{"formula": "intermetallic Cu₁₄AuGa", "sg": "Amm2", "xc": "r2SCAN", "Drude plasma energy ħΩ_p [eV]": 6.69, "r.m.s. Fermi speed [×10⁵ m/s]": 8.42, "λ × ρ_0 [×10⁻¹⁶ Ω m²]": 9.85, "smallest intraband plasma frequency [eV]": 6.54, "maximum plasma frequency [eV]": 6.90, "best-axis ρλ [×10⁻¹⁶ Ω m²]": 9.48}
{"formula": "intermetallic Hf₂WCu", "sg": "P4/mmm", "case": "on the lattice of Ti2WCu", "xc": "r2SCAN", "mean density of states in a window of roughly ±0.2 eV centred on E_F [states/eV per atom]": 0.740, "mean carrier speed at the Fermi energy [10⁵ m/s]": 4.734}
{"formula": "Sr₃MgH₈ (strontium magnesium hydride)", "sg": "P6₃mc", "xc": "HSE06", "calculated band gap [eV]": 3.99}
{"formula": "LaNiPd", "sg": "Immm", "xc": "r2SCAN", "magnitude of the Ni quadrupole coupling constant [MHz]": 4.34, "frequency of the uppermost Ni NQR line [MHz]": 2.18, "principal EFG component V_zz at the Pd site [×10²¹ V/m²]": 7.89, "quadrupole asymmetry parameter for palladium": 0.20, "magnitude of the Pd quadrupole coupling constant [MHz]": 126, "frequency of the uppermost Pd NQR line [MHz]": 37.5}
{"formula": "TlTaSe₃ (thallium tantalum selenide)", "sg": "Pnma", "case": "(001) slab, 7.4 Å film", "xc": "PBEsol", "conduction band minimum below the vacuum level [eV]": 4.79}
{"formula": "BaAuSe₃ (barium gold selenide)", "sg": "P2₁/m", "xc": "r2SCAN+SOC", "remark": "The undoped crystal's own electrons and holes change the coefficient by 10 μV/K or more up to 10²¹ per cm³ at 300 K, up to 10²¹ at 600 K and up to 10²¹ at 900 K, and the second set's often at heavier doping and lower temperature too. Those values, of which some even have their sign reversed, hang on the overlap, and on giving electrons and holes the same relaxation time. r2SCAN can close a real gap. HSE06 gives these bands no gap", "S (undoped, third-best conducting axis, 300 K) [uV/K]": 8, "S (undoped, third-best conducting axis, 600 K) [uV/K]": 16, "S (undoped, third-best conducting axis, 900 K) [uV/K]": 22}
{"formula": "Al₂La₆SiS₁₄", "sg": "P3", "xc": "r2SCAN", "remark": "signs depend on the cell's orientation", "piezoelectric coefficient d11 [pC/N]": -0.3, "piezoelectric coefficient d14 [pC/N]": -0.7, "piezoelectric coefficient d15 [pC/N]": -5.0, "piezoelectric coefficient d22 [pC/N]": -0.4, "piezoelectric coefficient d31 [pC/N]": -6.4, "piezoelectric coefficient d33 [pC/N]": 12.8}
{"formula": "intermetallic La₂Pd₃Cu", "sg": "Pmm2", "xc": "r2SCAN", "principal EFG component V_zz at the Cu site [×10²¹ V/m²]": 5.89, "quadrupole asymmetry parameter for copper": 0.15, "magnitude of the Cu quadrupole coupling constant [MHz]": 31.3, "frequency of the uppermost Cu NQR line [MHz]": 15.7}
{"formula": "diamond cubic Si", "sg": "Fd-3m", "case": "vacancy of Si next to interstitial O", "xc": "HSE06", "E_b for p-type limit, E_F = E_v (positive if bound) [eV]": 1.75, "E_b for E_F = E_v + E_g/2 (positive if bound) [eV]": 1.91, "E_b for neutral defects (positive if bound) [eV]": 1.91}
{"formula": "TiB(001) (Pnma)/MgAl₂C₂(0001) (P3̄m1) stack", "xc": "r2SCAN+rVV10", "smallest cross-interface atomic separation [Å]": 1.66, "interface dipole barrier [eV]": 0.840}
{"formula": "CoMnGaO₄ (cobalt manganese gallium oxide)", "sg": "P4₁22", "xc": "r2SCAN+U", "valence band effective density of states N_v at 300 K [cm⁻³]": 1.6e+20, "separation of the two highest valence bands in the VBM spin channel [eV]": 0.22, "energy offset to the valence-band maximum of the other spin channel [eV]": 1.49}
{"formula": "ScSbS3", "sg": "Pnma", "xc": "HSE06", "calculated smallest direct band-gap energy E_g,dir [eV]": 2.19}
{"formula": "VNi5Ir6", "sg": "Immm", "xc": "r2SCAN", "saturation magnetisation μ_0M_s [T]": 0.12, "electron spin polarisation at ε_F [%]": -12}
{"formula": "Mg₃WO₆ (magnesium tungsten oxide)", "sg": "R3̄", "xc": "r2SCAN", "ab-plane effective electron mass [m0]": 4.8, "m_e*[001] [m0]": 3.2}
{"formula": "LiMg₂InTe₄ (lithium magnesium indium telluride)", "sg": "I4̄2m", "case": "(102) slab", "xc": "r2SCAN+rVV10", "specific surface energy [J/m^2]": 0.46}
{"formula": "intermetallic Th₇Co₃", "sg": "P6₃mc", "xc": "r2SCAN", "mean atomic volume [Å³/atom]": 25.3, "expt.": "volume = 25.82 Å³/atom (diffraction)"}